Calculated properties

According to r2SCAN, the Sc-Pt-Ag compound Sc4Pt2Ag3 (space group P-3m1, trigonal) has an optical dielectric constant (real part, 633 nm) of -8.5 and a dielectric loss factor ε″ at 633 nm wavelength of 12.
At the PBEsol level, CsCl-type strontium telluride (space group Pm-3m, cubic) shows a calculated E_gap of 0.3 eV. Experimentally, SrTe (Fm-3m) has a smallest direct gap of 3.6 eV (optical spectroscopy).
According to HSE06, Cd on Ga's site next to N on P's site in zinc-blende GaP (space group F-43m) (remark: shallow levels aren't counted) has an only stable defect charge of -1 e.
According to r2SCAN, Ca3AsBr3 (space group Pm-3m, cubic) has an enthalpy of formation of -2.0 eV per atom.